DFT results

1. monoclinic C8H4O6U (No. 15): DFT-HSE06 calculated minimum direct band gap 3.45 eV, calculated Eg (with SOC) 3.33 eV, calculated smallest direct gap including spin–orbit coupling (SOC) 3.33 eV
2. triclinic Ni3(PO4)2 (No. 2): DFT-HSE06 calculated minimum direct band gap 4.11 eV; vs expt.: Ni3(PO4)2 (P21/c): band gap = 4.74 eV (powder, diffuse reflectance)
3. Ca7NiIr2O12 (R32): DFT-HSE06 calculated minimum direct band gap 1.37 eV
4. monoclinic Li4CuNpO6 (No. 5): DFT-HSE06 calculated minimum direct band gap 2.99 eV
5. rhombohedral MgTiMo(PO4)3 (No. 161): DFT-HSE06 calculated minimum direct band gap 1.40 eV
6. monoclinic K5BiO5 (No. 15): DFT-HSE06 calculated minimum direct band gap 3.04 eV, calculated Eg (with SOC) 3.05 eV, calculated smallest direct gap including spin–orbit coupling (SOC) 3.05 eV
7. monoclinic MgIrO4 (No. 13): DFT-HSE06 calculated minimum direct band gap 1.80 eV, density 7.19 g/cm³, energy relative to competing phases 93 meV/atom
8. monoclinic MgGa2S4 (No. 15): PBE+D3 calculated minimum direct band gap 2.09 eV
9. orthorhombic RbAgBrCl (No. 63): r²SCAN+rVV10 calculated minimum direct band gap 3.02 eV
10. monoclinic Ba2MgBr6 (No. 14): DFT-HSE06 calculated minimum direct band gap 5.71 eV, calculated Eg (with SOC) 5.56 eV, calculated smallest direct gap including spin–orbit coupling (SOC) 5.56 eV
11. filled skutterudite CeFe4P12: DFT-r2SCAN calculated minimum direct band gap 0.60 eV; vs expt.: band gap = 0.15 eV (optical spectroscopy)
12. orthorhombic Cs2Li2HfTe4 (No. 21): DFT-HSE06 calculated minimum direct band gap 2.73 eV, calculated Eg (with SOC) 2.45 eV, calculated smallest direct gap including spin–orbit coupling (SOC) 2.69 eV
13. trigonal Eu2GeI6 (No. 162): r²SCAN+rVV10 calculated minimum direct band gap 1.14 eV, calculated Eg (with SOC) 0.84 eV
14. α-FeMoO4: DFT-HSE06 calculated minimum direct band gap 1.93 eV
15. tetragonal Cs2RbMn2Br7 (No. 139): DFT-HSE06 calculated minimum direct band gap 4.64 eV
16. cubic Rb2PbCdBr6 (No. 225): DFT-HSE06 calculated minimum direct band gap 3.51 eV, calculated Eg (with SOC) 2.39 eV, calculated smallest direct gap including spin–orbit coupling (SOC) 3.27 eV
17. triclinic C18H26N6O10 (No. 2): DFT-HSE06 calculated minimum direct band gap 4.76 eV, calculated Eg (with SOC) 4.73 eV
18. monoclinic LiYO2 (P21/c): DFT-HSE06 calculated minimum direct band gap 5.80 eV, calculated Eg (with SOC) 5.79 eV
19. orthorhombic Ca3Sn2O7 (No. 36): r²SCANh calculated minimum direct band gap 4.46 eV, density 5.03 g/cm³, energy relative to competing phases 24 meV/atom
20. C7H8N2OS (P21/c): r²SCAN+rVV10 calculated minimum direct band gap 2.61 eV
21. triclinic LiTl2AgF8 (No. 2): DFT-HSE06 calculated minimum direct band gap 1.38 eV, calculated Eg (with SOC) 1.21 eV, calculated smallest direct gap including spin–orbit coupling (SOC) 1.32 eV
22. monoclinic Ba2ZnV2O8 (No. 14): vdW-DF-cx calculated minimum direct band gap 3.50 eV
23. orthorhombic CsErCdSe3 (No. 63): DFT-HSE06 (remark: 4f levels left out) calculated minimum direct band gap 3.14 eV
24. cubic La2ZnSe4 (No. 227): DFT-HSE06 calculated minimum direct band gap 0.99 eV, calculated Eg (with SOC) 0.85 eV, calculated smallest direct gap including spin–orbit coupling (SOC) 0.85 eV; vs expt.: La2ZnSe4 (phase not stated): band gap = 1.86 eV
25. orthorhombic C4H2O3 (No. 19): DFT-HSE06 calculated minimum direct band gap 4.40 eV, calculated Eg (with SOC) 4.33 eV
26. orthorhombic SiO(SeO3) (No. 62): DFT-HSE06 calculated minimum direct band gap 5.84 eV
27. tetragonal SrCeVO4 (No. 107): DFT-HSE06 calculated minimum direct band gap 1.90 eV
28. triclinic C11H13BrN2O2S2 (No. 2): DFT-HSE06 calculated minimum direct band gap 2.97 eV, calculated Eg (with SOC) 2.94 eV
29. BaSe2 (I4/mmm): DFT-HSE06 calculated minimum direct band gap 2.07 eV, calculated Eg (with SOC) 1.88 eV
30. C8H10Cu2F4N4O2 (P21/c): DFT-HSE06 calculated minimum direct band gap 3.46 eV
31. monoclinic AuSb(PO4)2 (No. 12): DFT-HSE06 calculated minimum direct band gap 3.04 eV, calculated Eg (with SOC) 2.62 eV, calculated smallest direct gap including spin–orbit coupling (SOC) 2.74 eV
32. InSbOS2 (Pnma): DFT-HSE06 calculated minimum direct band gap 1.74 eV